Calculated properties

At the r2SCAN level, SrPdZnGe$_{2}$ (space group I$\bar{4}$m2) shows a modulus of elasticity in shear of 38.0 GPa, an elastic modulus of 98.3 GPa, a lateral contraction ratio ν of 0.29, a theoretical density of 6.80 g/cm3, a bulk modulus under hydrostatic loading of 78.5 GPa and an A$_{U}$ of 0.22.
According to PBEsol+DMFT at 600 K with a fixed double counting, full-Heusler Ru$_{2}$VSi (double counting: fixed, bands: pbesol, kelvin: 600) has a share of the density of states projected onto magnetic ions at the poorer gap edge in dynamical mean-field theory (0 if there is no gap or a wide band sets it) of 0.00 %.
At the r2SCAN level, Mg$_{3}$ZnAl$_{12}$ (space group P4/mmm) shows a 11 component of the elastic stiffness tensor in Voigt notation of 120 GPa, a 12 component of the elastic stiffness tensor in Voigt notation of 58.2 GPa, a 13 component of the elastic stiffness tensor in Voigt notation of 54.9 GPa, a 33 component of the elastic stiffness tensor in Voigt notation of 124 GPa, a 44 component of the elastic stiffness tensor in Voigt notation of 43.0 GPa and a 66 component of the elastic stiffness tensor in Voigt notation of 44.5 GPa.
At the r2SCAN level, Ce$_{3}$Pt$_{4}$ (space group R$\bar{3}$) shows a distance between nearest platinum atoms of 2.87 Å and a minimum Ce–Pt interatomic distance of 2.89 Å.
According to r2SCAN, Al$_{5}$P$_{3}$Se$_{3}$ (space group Pmm2) (at 300 K) has a median phonon group velocity (heat-carrying modes, minimum-κ direction) of 1.9 km/s and a median relaxation time of heat-carrying phonons along the lowest-κ direction of 55 ps.
At the r2SCAN level, MgSiO$_{3}$ (space group Cmme) shows a mean atomic volume of 13.9 Å³ per atom. Experimentally, MgSiO3 (Pbca) has a volume of 10.39 Å³/atom (diffraction).
At the HSE06 with r²SCAN's spin-orbit shift level, the hafnium nitride iodide/tin diselenide vdW heterojunction shows a calculated bandgap of SnSe$_{2}$ of 1.45 eV and a calculated bandgap of HfNI of 1.37 eV.
At the r²SCAN+rVV10 level, GdHfF7 (space group P21) shows a theoretical density of 5.62 g/cm3, a signed distance to the hull of all other phases (positive above) of 47 meV/atom and an E$_{coh}$ per atom of 6.14 eV/atom.
At the r²SCAN+rVV10 level, Zn5Te4Se (space group P3m1) shows a selenium 4p occupation number per atom of 5.1 and an occupied Se 4p band center relative to the valence band maximum of -3.10 eV.
At the PET-OMat-S (machine-learned potential) level, VFe$_{2}$Al (space group Fm$\bar{3}$m) (+1% biaxial strain in the (001) plane, other dimensions held) (remark: without LO-TO splitting) shows an ω$_{max}$(Γ) of 369 cm⁻¹.
According to HSE06 + SOC, p-type transport in double perovskite LiSr$_{2}$ReO$_{6}$ (space group I4/m) has a maximum PF/τ at 300 K of 32 ×10¹⁰ W/(m K² s), a maximum PF/τ at 600 K of 48 ×10¹⁰ W/(m K² s) and a maximum PF/τ at 900 K of 54 ×10¹⁰ W/(m K² s).
At the r2SCAN level, HfPtCuGa (space group F$\bar{4}$3m) shows an ε$_{2}$ at 0.5 eV excluding the intraband (Drude) term of 0.05, an ε$_{2}$ at 0.75 eV excluding the intraband (Drude) term of 0.06, an ε$_{2}$ at 1 eV excluding the intraband (Drude) term of 3.7, an ε$_{2}$ at 1.25 eV excluding the intraband (Drude) term of 33, an ε$_{2}$ at 1.5 eV excluding the intraband (Drude) term of 40 and an ε$_{2}$ at 2 eV excluding the intraband (Drude) term of 23.
At the r²SCAN+rVV10 level, Ca$_{3}$PuBr$_{8}$ (space group R$\bar{3}$m) shows an electron band mass of 0.78 m₀.
According to LDA (VWN), TiRhCu$_{2}$ (space group I4/mmm) (+1.5% uniaxial strain along [100]) has an electronic density of states near the Fermi level (within about 0.2 eV) of 0.423 states/eV per atom and a Fermi-surface average of v$_{F}$ of 3.775 10⁵ m/s.
According to r2SCAN, Sc11Pt4Ga9 (space group Cmmm) has a (ρλ)_max (worst transport axis) of 45.6 ×10⁻¹⁶ Ω m².
According to the study of a defect (r²SCAN+rVV10, against HSE06's band edges), the H$_{i}$ defect in ScSeBr (space group Pmmn) has an E$_{form}$ (mid-gap Fermi level, growth conditions favoring the defect) of 1.73 eV.
At the r²SCAN+rVV10 level, C$_{12}$H$_{36}$Cl$_{2}$P$_{4}$W (space group I$\bar{4}$2m) shows a mean local plus induced spin moment per W atom of 2 μ_B.
According to r2SCAN, MoRu$_{2}$Ni$_{2}$ (space group I4mm) (+3% shear strain between [001] and [110]) has a lowest zone-center optical phonon frequency (negative if imaginary) of 110.8 cm⁻¹.
According to r²SCANh, InNbO$_{4}$ (space group P2/c) has a calculated smallest direct gap of 4.79 eV, a calculated E$_{g}$ (with SOC) of 4.67 eV, a theoretical density of 6.28 g/cm3 and a signed distance to the hull of all other phases (positive above) of -59 meV/atom.
According to r2SCAN, NbIrZn (space group P-62m) has a modulus of elasticity in shear of 76 GPa and an elastic modulus of 204 GPa.
According to r2SCAN, NaRhBi (space group P4/nmm) has a free-carrier plasma energy without interband screening of 3.53 eV, a smallest principal Drude plasma energy ħω_p of 3.18 eV, a lowest plasmon frequency of 11.10 eV, a solar absorptance of an opaque sample of 54 %, a visible light transmission (VLT) through a 10 nm film of 35 % and a spectral width of the hyperbolic regime of 0.00 eV.
At the r2SCAN level, Pd$_{5}$PtAg$_{4}$ (space group P4/mmm) shows an unsigned on-site spin magnetic moment (Pt, w/ SOC) of 0.21 μ_B and a total spin moment M$_{spin}$ with spin–orbit coupling (SOC) of 0.59 μB per formula unit.
According to r2SCAN, Ti$_{2}$AlN (space group R3m) has an ε$_{2}$ at 3 eV excluding the intraband (Drude) term of 14 and an ε$_{2}$ at 5 eV excluding the intraband (Drude) term of 15.
According to LDA, Ti$_{3}$Te (space group P6$_{3}$/mmc) has an enthalpy of formation of -0.36 eV/atom.